Calculated properties

CeAl$_{4}$C$_{4}$ in I4/m / r2SCAN / mean Bader basin volume (Ce) 17.1 Å³ / mean Bader basin volume (Al) 4.3 Å³ / mean Bader basin volume (C) 19.1 Å³
LaGaC in C2/m / r2SCAN / formation energy -0.57 eV/atom
MgHg$_{2}$Cd$_{2}$Se$_{5}$ in I-4m2 / HSE06 / calculated band gap 0.97 eV
Tm2Fe17C3 in R-3m / r2SCAN / field gradient Vzz (C) 0.86 ×10²¹ V/m² / field gradient's asymmetry (C) 0.46
LaRhP in I4$_{1}$md / r2SCAN / field gradient Vzz (La) 2.92 ×10²¹ V/m² / field gradient's asymmetry (La) 0.77 / quadrupole coupling size (La) 14.6 MHz / highest NQR line (La) 2.92 MHz / field gradient Vzz (Rh) 15.1 ×10²¹ V/m² / field gradient's asymmetry (Rh) 0.12
Mg$_{2}$Cd$_{2}$TeSe$_{3}$ in C2, vacancy on the Te sublattice ($\mathrm{V_{Te}}$), under the most favorable growth conditions for the defect / r²SCAN+rVV10 with HSE06 band edges (remark: further charges may be stable) / formation energy with Fermi level in mid gap 1.83 eV
K₂AcBiS₄ in P2/m / r²SCAN + spin-orbit coupling / r2SCAN gap with the coupling 1.90 eV
pyrochlore FeF$_{3}$ / r²SCAN+U / shear modulus 38.4 GPa / Young's modulus 94.6 GPa / Poisson ratio 0.23 / density 2.69 g/cm³ / hydrostatic bulk modulus 58.9 GPa / universal anisotropy index 0.21 [measured: FeF3 (R-3c): density = 3.52 g/cm³ (293 K), bulk modulus = 14 GPa (time-of-flight neutron powder diffraction to 8.28 GPa)]
Cu(111) on GeO2(100) (rutile structure) / r²SCAN+rVV10 (remark: this method failed a lab check: a work of adhesion's change between two substrates) / work of separation 0.70 J/m² / work of adhesion (at most twice the metal's surface energy) 0.70 J/m² / contact angle 129 degrees
Sr2Ga3Ge in Pmm2 / r2SCAN / resistivity times mean free path along worst axis 35.8 ×10⁻¹⁶ Ω m²
Si$_{2}$N$_{2}$O in Cmc2$_{1}$, -4.5% (010) biaxial strain / PBEsol / lowest optical phonon at the zone centre (negative if imaginary) 202.9 cm⁻¹ / mean lattice thermal conductivity at 300 K 67.75 W/(m K) / mean lattice thermal conductivity at 300 K with a single isotope of each element 68.59 W/(m K)
MgAlCrS$_{4}$ in Imma / r2SCAN / shear modulus 39 GPa / Young's modulus 101 GPa
Mn$_{2}$PtPd in Pmmm / BLYP (remark: not the ground state) / magnetic moment 2.15 μB/atom
Na2TlInS4 in P2/m / r2SCAN / energy above hull 6 meV/atom / cohesive energy 3.20 eV/atom / density 4.74 g/cm³ / formation energy with spin-orbit coupling -0.885 eV/atom
Sc$_{5}$CAs$_{2}$ in Pbam / r2SCAN / permittivity at 633 nm (ε1) 3.4 / permittivity at 633 nm (ε2) 8.7
BaMn3(CO3)4 in R32 / r²SCAN+U / density 3.80 g/cm³
Sc$_{2}$Au$_{4}$ZnSn in R-3m / r2SCAN / elastic constant (C11) 164 GPa / elastic constant (C12) 104 GPa / elastic constant (C13) 82.8 GPa / elastic constant (C33) 159 GPa / elastic constant (C44) 21.8 GPa / elastic constant (C14) -20.6 GPa
Cs$_{3}$NaMo$_{2}$S$_{8}$ in P-3m1 / r²SCAN+rVV10 / volume 31.0 Å³/atom
BaSrTi$_{2}$N$_{4}$ in P4mm / r2SCAN / electron Frohlich coupling 1.07 / electron polaron binding 63 meV / electron polaron mass 0.46 m_e / hole Frohlich coupling 2.00 / hole polaron binding 122 meV / hole polaron mass 1.7 m_e
Sc$_{4}$Te$_{5}$Se in C2/m, T = 300 K / r²SCAN+rVV10 / lattice thermal conductivity within one 100 nm grain (a) 1.5 W/(m K) / lattice thermal conductivity within one 100 nm grain (b) 3.0 W/(m K) / lattice thermal conductivity within one 100 nm grain (c) 1.1 W/(m K)
La$_{4}$CoNi$_{3}$ in Pmm2 / r2SCAN / formation energy -0.16 eV/atom
C$_{15}$H$_{13}$N$_{3}$O$_{2}$S in P-1 / HSE06 / calculated band gap 2.34 eV
Y$_{3}$ScO$_{6}$ in R-3, H in an interstitial position ($\mathrm{H_{i}}$) / HSE06 (remark: further charges may be stable) / transition level above valence band (+1/-1) 3.79 eV / transition level below conduction band (+1/-1) 2.40 eV
VMoSiO$_{5}$ in C2/c / r²SCAN+U / largest altermagnetic splitting 0.48 eV / mean altermagnetic splitting 0.064 eV / lead of the best altermagnetic order over the best other 3.3 meV per magnetic atom
Hg$_{3}$PCl$_{3}$ in P-3m1 / r²SCAN+rVV10 / energy above hull 37 meV/atom / cohesive energy 2.01 eV/atom / density 6.69 g/cm³ / formation energy with spin-orbit coupling -0.622 eV/atom
Ca$_{2}$CuO$_{3}$ in Immm / PBE0, Reuss's bound, as under hydrostatic pressure / bulk modulus 118 GPa
Mg$_{5}$Te$_{4}$Se in I-4m2 / HSEsol / static dielectric constant 7.3
CaCd3O4 in Cmmm / r2SCAN / calculated least direct gap 0.79 eV
ScGaAlN$_{3}$ in Imm2, uniaxial [010] strain of +1.5% / revPBE0 / calculated band gap 3.71 eV
2H epsilon-GaSe, F substitutional on Se ($\mathrm{F_{Se}}$), 2g site at (0, 0, 0.35) / r²SCAN+rVV10 with HSE06 band edges / transition level above valence band (+1/0) 0.71 eV / transition level below conduction band (+1/0) 1.13 eV / transition level above valence band (0/-1) 0.81 eV / transition level below conduction band (0/-1) 1.03 eV
Cu$_{3}$Ag$_{2}$Au$_{2}$ in C2/m / r2SCAN / states at the Fermi level per eV per atom of its element (Cu 3d) 0.097 / states at the Fermi level per eV per atom of its element (Ag 4d) 0.046 / states at the Fermi level per eV per atom of its element (Au 5d) 0.071
beta-cristobalite SiO2 in I-42d, +4.5% shear strain between [110] and [001] / Tersoff (force field) / lowest optical phonon at the zone centre (negative if imaginary) 139.0 cm⁻¹